Computed values

Within PBEsol, ScGaN2 [P-4m2] (remark: without LO-TO splitting) is found to have a highest optical phonon frequency at Γ of 686 cm⁻¹.

Experimentally, NbC (Fm-3m) has a zone-centre TO phonon of 17 THz (zone-centre optical mode, TO and LO not distinguished). niobium carbide [P6̄m2, No. 187] was studied in PBEsol (remark: without LO-TO splitting), where its highest optical phonon frequency at Γ equals 515 cm⁻¹.

Within PBEsol, CaC2-type lanthanum dicarbide (at 12 GPa) (remark: without LO-TO splitting) is found to have a highest optical phonon frequency at Γ of 1682 cm⁻¹.

CdHgZnS3 [P3m1] (-3.6% biaxial strain in the (0001) plane, other dimensions held) was studied in Stillinger-Weber (force field) (remark: without LO-TO splitting), where its highest optical phonon frequency at Γ equals 478 cm⁻¹.

In the lab, unstrained Cu2O (cuprite, Pn-3m) shows a highest zone-centre phonon of 605 cm⁻¹ (single crystal, infrared reflectance with Kramers-Kronig transformation). cuprite (cuprous oxide) (+0.5% uniaxial strain along [001]) was studied in PBEsol (remark: without LO-TO splitting), where its highest optical phonon frequency at Γ equals 656 cm⁻¹.

Within PBEsol, C₂SiTa [R3̄m, No. 166] (remark: without LO-TO splitting) is found to have a highest optical phonon frequency at Γ of 746 cm⁻¹.

When SrS (Fm-3m) is measured, the zone-centre TO phonon is 185 cm⁻¹. B1 strontium sulfide was studied in PBEsol (remark: without LO-TO splitting), where its highest optical phonon frequency at Γ equals 185 cm⁻¹.

AlNaSi [P4/nmm, No. 129] was studied in PBEsol (remark: without LO-TO splitting), where its highest optical phonon frequency at Γ equals 400 cm⁻¹.

Within PBEsol, ordered Cd₀.₅Zn₀.₅O [P3m1, No. 156] (remark: without LO-TO splitting) is found to have a highest optical phonon frequency at Γ of 536 cm⁻¹.

Within r2SCAN+rVV10, Br₃ClZn [C2/c, No. 15] (remark: without LO-TO splitting) is found to have a highest optical phonon frequency at Γ of 313 cm⁻¹.

ScAlO3 [R3m] was studied in MACE-MPA-0+D3(BJ) (machine-learned potential) (remark: without LO-TO splitting), where its highest optical phonon frequency at Γ equals 691 cm⁻¹.

B₂HfNb [R3̄m, No. 166] (on the lattice of HfNbC2) was studied in SevenNet-0 (machine-learned potential) (remark: without LO-TO splitting), where its highest optical phonon frequency at Γ equals 606 cm⁻¹.

AlGaN₃Sc [I4mm, No. 107] (+1.5% shear strain between [110] and [001]) was studied in PBEsol (remark: without LO-TO splitting), where its highest optical phonon frequency at Γ equals 711 cm⁻¹.

Within MACE-MPA-0 (machine-learned potential), CaMn2PAs [P3m1] (remark: without LO-TO splitting) is found to have a highest optical phonon frequency at Γ of 328 cm⁻¹.

Within PBEsol, Al₂As₂InN [I4̄m2, No. 119] (remark: without LO-TO splitting) is found to have a highest optical phonon frequency at Γ of 434 cm⁻¹.

trirutile-type lithium hexafluorotitanate was studied in r2SCAN (remark: without LO-TO splitting), where its highest optical phonon frequency at Γ equals 710 cm⁻¹.

TiBiO3 [Pm-3m] was studied in LDA (remark: without LO-TO splitting), where its highest optical phonon frequency at Γ equals 564 cm⁻¹.

Within r2SCAN+rVV10, Cl₄I₂Na₂Te [C2/m, No. 12] (remark: without LO-TO splitting) is found to have a highest optical phonon frequency at Γ of 257 cm⁻¹.

Within PET-OMat-S (machine-learned potential), Al₂GaP₂Sb [P3m1, No. 156] (remark: without LO-TO splitting) is found to have a highest optical phonon frequency at Γ of 405 cm⁻¹.

Within PBE, HgO₂Pb [R3̄m, No. 166] (on the lattice of BaHgO2) (remark: without LO-TO splitting) is found to have a highest optical phonon frequency at Γ of 539 cm⁻¹.

Within SevenNet-l3i5 (machine-learned potential), Al₃CoNiPt [P4mm, No. 99] (remark: without LO-TO splitting) is found to have a highest optical phonon frequency at Γ of 369 cm⁻¹.

AuCd [P6₃/mmc, No. 194] (on the lattice of AuSn) was studied in RPBE (remark: without LO-TO splitting), where its highest optical phonon frequency at Γ equals 136 cm⁻¹.

When C2K2Pt (P-3m1) is measured, the highest zone-centre phonon is 1840 cm⁻¹ (powder, Raman). Within PBE, C₂K₂Pt [P3̄m1, No. 164] (remark: without LO-TO splitting) is found to have a highest optical phonon frequency at Γ of 1792 cm⁻¹.

InNi₂Sc [Fm3̄m, No. 225] was studied in PBEsol (remark: without LO-TO splitting), where its highest optical phonon frequency at Γ equals 247 cm⁻¹.

When AgInO2 (R-3m) is measured, the highest zone-centre phonon is 614 cm⁻¹ (3-layer polytype, powder, Raman). Within PBEsol, delafossite silver indium oxide (remark: without LO-TO splitting) is found to have a highest optical phonon frequency at Γ of 602 cm⁻¹.

In experiments on Sn (alpha-Sn, diamond structure, Fd-3m), the highest zone-centre phonon is 197 cm⁻¹ (film, Raman spectroscopy). Within PET-OMat-S (machine-learned potential), α-tin [Fd3̄m, No. 227] (+1% uniaxial strain along [111]) (remark: without LO-TO splitting) is found to have a highest optical phonon frequency at Γ of 177 cm⁻¹.

Within PBEsol, PtCu3 [Pm-3m] (+2.4% uniaxial strain along [001], other dimensions held) (remark: without LO-TO splitting) is found to have a highest optical phonon frequency at Γ of 228 cm⁻¹.

Within PBEsol, sulvanite copper niobium selenide (remark: without LO-TO splitting) is found to have a highest optical phonon frequency at Γ of 316 cm⁻¹.

Within r2SCAN, fluorite-type nickel disilicide (at 4 GPa) (remark: without LO-TO splitting) is found to have a highest optical phonon frequency at Γ of 349 cm⁻¹.

Within MEAM (force field), alpha-titanium [P6₃/mmc, No. 194] (+0.8% biaxial strain in the (0001) plane) (remark: without LO-TO splitting) is found to have a highest optical phonon frequency at Γ of 256 cm⁻¹.

molybdenum monoarsenide [I4₁md, No. 109] was studied in PET-OMAD-S (machine-learned potential) (remark: without LO-TO splitting), where its highest optical phonon frequency at Γ equals 284 cm⁻¹.